crystal  symmetry  functional  result  observed
Co2SbTe2  P63/mmc  r2SCAN+rVV10  ΔE_hull 69 meV/atom; cohesive energy 3.67 eV/atom; density of states at the Fermi energy 0.50 per eV per atom; bare linear specific-heat coefficient γ_b 5.90 mJ/(mol K²); mass density 8.13 g/cc; heat of formation with spin-orbit effects included -0.108 eV/atom  -
Ru2TaIn  Fm-3m  DFT (r2SCAN)  ΔE_hull 0.0 meV/atom; cohesive energy 6.17 eV/atom; density of states at the Fermi energy 0.04 per eV per atom; bare linear specific-heat coefficient γ_b 0.40 mJ/(mol K²); mass density 13.04 g/cc; heat of formation with spin-orbit effects included -0.436 eV/atom  -
ordered Hf0.5Ti1.5Rh  P4mm  DFT (r2SCAN)  ΔE_hull 21 meV/atom; cohesive energy 5.86 eV/atom; density of states at the Fermi energy 0.46 per eV per atom; bare linear specific-heat coefficient γ_b 3.27 mJ/(mol K²); mass density 9.10 g/cc; heat of formation with spin-orbit effects included -0.641 eV/atom  -
η-Ta2N3  Pnma  DFT (r2SCAN)  ΔE_hull 55 meV/atom; cohesive energy 7.29 eV/atom; density of states at the Fermi energy 0.26 per eV per atom; bare linear specific-heat coefficient γ_b 3.05 mJ/(mol K²); mass density 13.49 g/cc; heat of formation with spin-orbit effects included -1.228 eV/atom  -
OsTe2  Pa-3  DFT (r2SCAN)  ΔE_hull 15 meV/atom; cohesive energy 4.35 eV/atom; density of states at the Fermi energy 0.015 per eV per atom; bare linear specific-heat coefficient γ_b 0.12 mJ/(mol K²); mass density 11.07 g/cc; heat of formation with spin-orbit effects included -0.108 eV/atom  -
Sc4CoRu2In  R-3m  DFT (r2SCAN)  ΔE_hull 65 meV/atom; cohesive energy 4.97 eV/atom; density of states at the Fermi energy 0.50 per eV per atom; bare linear specific-heat coefficient γ_b 9.44 mJ/(mol K²); mass density 6.58 g/cc  -
ScPt5  C2/m  DFT (r2SCAN)  ΔE_hull 51 meV/atom; cohesive energy 6.11 eV/atom; density of states at the Fermi energy 0.83 per eV per atom; bare linear specific-heat coefficient γ_b 11.76 mJ/(mol K²); mass density 18.01 g/cc; heat of formation with spin-orbit effects included -0.681 eV/atom  -
Ti3CuGa2  P4/mmm  DFT (r2SCAN)  ΔE_hull 48 meV/atom; cohesive energy 4.32 eV/atom; density of states at the Fermi energy 0.49 per eV per atom; bare linear specific-heat coefficient γ_b 6.96 mJ/(mol K²); mass density 6.37 g/cc  -
Hf3GeC2  P63/mmc  DFT (r2SCAN)  ΔE_hull 0.0 meV/atom; cohesive energy 7.35 eV/atom; density of states at the Fermi energy 0.25 per eV per atom; bare linear specific-heat coefficient γ_b 3.54 mJ/(mol K²); mass density 11.87 g/cc; heat of formation with spin-orbit effects included -0.986 eV/atom  -
Sc3SnTe2  C2/m  r2SCAN+rVV10  ΔE_hull 27 meV/atom; cohesive energy 4.67 eV/atom; density of states at the Fermi energy 0.38 per eV per atom; bare linear specific-heat coefficient γ_b 5.34 mJ/(mol K²); mass density 5.56 g/cc; heat of formation with spin-orbit effects included -1.150 eV/atom  -
Tl3InCr2Cl9  P-3m1  r2SCAN+U+rVV10  ΔE_hull 54 meV/atom; density of states at the Fermi energy 0.09 per eV per atom; bare linear specific-heat coefficient γ_b 3.1 mJ/(mol K²); mass density 5.00 g/cc; heat of formation with spin-orbit effects included -1.188 eV/atom  -
Ca2RhAl3  P63/mmc  DFT (r2SCAN)  ΔE_hull 1 meV/atom; cohesive energy 4.01 eV/atom; density of states at the Fermi energy 0.49 per eV per atom; bare linear specific-heat coefficient γ_b 6.90 mJ/(mol K²); mass density 3.71 g/cc  -
BaPdSn2  R-3m  DFT (r2SCAN)  ΔE_hull 11 meV/atom; cohesive energy 3.90 eV/atom; density of states at the Fermi energy 0.36 per eV per atom; bare linear specific-heat coefficient γ_b 3.36 mJ/(mol K²); mass density 6.94 g/cc; heat of formation with spin-orbit effects included -0.735 eV/atom  -
GdNi2O4  Fd-3m  r2SCAN+U  ΔE_hull 192 meV/atom; density of states at the Fermi energy 0.52 per eV per atom; bare linear specific-heat coefficient γ_b 8.54 mJ/(mol K²); mass density 6.77 g/cc  -
Fe5Co3  Imm2  DFT (r2SCAN)  ΔE_hull 29 meV/atom; cohesive energy 4.84 eV/atom; density of states at the Fermi energy 0.36 per eV per atom; bare linear specific-heat coefficient γ_b 6.80 mJ/(mol K²); mass density 8.28 g/cc  -
Li2SrZn2Ge2  R-3m  DFT (r2SCAN)  ΔE_hull 0.0 meV/atom; cohesive energy 2.74 eV/atom; density of states at the Fermi energy 0.20 per eV per atom; bare linear specific-heat coefficient γ_b 3.22 mJ/(mol K²); mass density 4.62 g/cc  -
LaRuGeF  P4/nmm  DFT (r2SCAN)  ΔE_hull 28 meV/atom; cohesive energy 5.71 eV/atom; density of states at the Fermi energy 0.28 per eV per atom; bare linear specific-heat coefficient γ_b 2.68 mJ/(mol K²); mass density 7.58 g/cc  -
V2Ni5Pt2  P-1  DFT (r2SCAN)  ΔE_hull 93 meV/atom; cohesive energy 5.13 eV/atom; density of states at the Fermi energy 0.89 per eV per atom; bare linear specific-heat coefficient γ_b 18.90 mJ/(mol K²); mass density 12 g/cc; heat of formation with spin-orbit effects included -0.247 eV/atom  -
Hf3Ru2Zn  P4/mmm  DFT (r2SCAN)  ΔE_hull 13 meV/atom; cohesive energy 6.17 eV/atom; density of states at the Fermi energy 0.14 per eV per atom; bare linear specific-heat coefficient γ_b 1.98 mJ/(mol K²); mass density 12.97 g/cc; heat of formation with spin-orbit effects included -0.653 eV/atom  -
La3TiAs5  P63/mcm  DFT (r2SCAN)  ΔE_hull 23 meV/atom; cohesive energy 4.87 eV/atom; density of states at the Fermi energy 0.23 per eV per atom; bare linear specific-heat coefficient γ_b 4.77 mJ/(mol K²); mass density 6.62 g/cc  -
Cr3CoPd12  P4/mmm  DFT (r2SCAN)  ΔE_hull 11 meV/atom; cohesive energy 4.14 eV/atom; density of states at the Fermi energy 1.35 per eV per atom; bare linear specific-heat coefficient γ_b 50.9 mJ/(mol K²); mass density 10.59 g/cc  -
V2Ni8Rh  C2/m  DFT (r2SCAN)  ΔE_hull 33 meV/atom; cohesive energy 4.88 eV/atom; density of states at the Fermi energy 0.84 per eV per atom; bare linear specific-heat coefficient γ_b 21.7 mJ/(mol K²); mass density 9.15 g/cc  -
BaPt4B4  I4/m  DFT (r2SCAN)  ΔE_hull 77 meV/atom; cohesive energy 5.96 eV/atom; density of states at the Fermi energy 0.19 per eV per atom; bare linear specific-heat coefficient γ_b 3.96 mJ/(mol K²); mass density 12.5 g/cc; heat of formation with spin-orbit effects included -0.444 eV/atom  -
Pd8Ge2P  C2/m  DFT (r2SCAN)  ΔE_hull 19 meV/atom; cohesive energy 4.47 eV/atom; density of states at the Fermi energy 0.31 per eV per atom; bare linear specific-heat coefficient γ_b 8.1 mJ/(mol K²); mass density 10.44 g/cc  -
Rh2PdAl8  P-1  DFT (r2SCAN)  ΔE_hull 101 meV/atom; cohesive energy 4.57 eV/atom; density of states at the Fermi energy 0.31 per eV per atom; bare linear specific-heat coefficient γ_b 8.0 mJ/(mol K²); mass density 5.28 g/cc  -
La4SnSe2S  Imma  r2SCAN+rVV10  ΔE_hull 32 meV/atom; cohesive energy 5.58 eV/atom; density of states at the Fermi energy 0.40 per eV per atom; bare linear specific-heat coefficient γ_b 7.60 mJ/(mol K²); mass density 6.11 g/cc; heat of formation with spin-orbit effects included -1.970 eV/atom  -
MgGa2  P6/mmm  DFT (r2SCAN)  ΔE_hull 62 meV/atom; cohesive energy 2.55 eV/atom; density of states at the Fermi energy 0.31 per eV per atom; bare linear specific-heat coefficient γ_b 2.16 mJ/(mol K²); mass density 5.02 g/cc  -
YCo2Al2  I4/mmm  DFT (r2SCAN)  ΔE_hull 110 meV/atom; cohesive energy 4.49 eV/atom; density of states at the Fermi energy 0.68 per eV per atom; bare linear specific-heat coefficient γ_b 8.00 mJ/(mol K²); mass density 5.36 g/cc  -
La3Pt4  R-3  DFT (r2SCAN)  ΔE_hull 0.0 meV/atom; cohesive energy 6.16 eV/atom; density of states at the Fermi energy 0.46 per eV per atom; bare linear specific-heat coefficient γ_b 7.63 mJ/(mol K²); mass density 12.17 g/cc; heat of formation with spin-orbit effects included -1.173 eV/atom  Sommerfeld coefficient 15.47 mJ/(mol K²) (with under 20% LaPt₂ impurity, up to 2 K, by relaxation calorimetry, on a polycrystal)
Fe3Pd12Ga  P4/mmm  DFT (r2SCAN)  ΔE_hull 18 meV/atom; cohesive energy 4.36 eV/atom; density of states at the Fermi energy 0.50 per eV per atom; bare linear specific-heat coefficient γ_b 18.9 mJ/(mol K²); mass density 10.88 g/cc  -
Ba2Pd2Ga  Immm  DFT (r2SCAN)  ΔE_hull 49 meV/atom; cohesive energy 3.63 eV/atom; density of states at the Fermi energy 0.61 per eV per atom; bare linear specific-heat coefficient γ_b 7.20 mJ/(mol K²); mass density 6.88 g/cc  -
Zr4Co3Ni  Pmm2  DFT (r2SCAN)  ΔE_hull 78 meV/atom; cohesive energy 5.47 eV/atom; density of states at the Fermi energy 0.77 per eV per atom; bare linear specific-heat coefficient γ_b 14.48 mJ/(mol K²); mass density 7.61 g/cc  -